orthorhombic Al6PAs5 (C222), +1.5% biaxial strain in the (001) plane by GGA-PBEsol (remark: without LO-TO splitting) => highest-frequency Γ mode without LO–TO splitting 409 cm-1
cubic Nb6FeRh (Pm-3) by GGA-PBEsol (remark: without LO-TO splitting) => highest-frequency Γ mode without LO–TO splitting 313 cm-1
YAgBi2S5 (Cmc21) by r2SCAN+rVV10 (remark: without LO-TO splitting) => highest-frequency Γ mode without LO–TO splitting 330 cm-1
orthorhombic ZnGaSnSb3 (Imm2) by r2SCAN+rVV10 (remark: without LO-TO splitting) => highest-frequency Γ mode without LO–TO splitting 216 cm-1
BaMg2AgAu (I4mm) by HSE (remark: without LO-TO splitting) => highest-frequency Γ mode without LO–TO splitting 232 cm-1
monoclinic yttrium pyrogermanate (Y2Ge2O7) (P2_1/c) by r²SCAN (remark: without LO-TO splitting) => highest-frequency Γ mode without LO–TO splitting 992 cm-1
Mg30ZnFeO32 (P4/mmm) by r2SCAN+U (remark: without LO-TO splitting) => highest-frequency Γ mode without LO–TO splitting 631 cm-1
vysotskite (palladium sulfide) (P4_2/m) by r²SCAN (remark: without LO-TO splitting) => highest-frequency Γ mode without LO–TO splitting 387 cm-1; vs lab value: highest zone-centre phonon = 400.1 cm⁻¹ (tetragonal PdS, ceramic, 10 K, Raman scattering)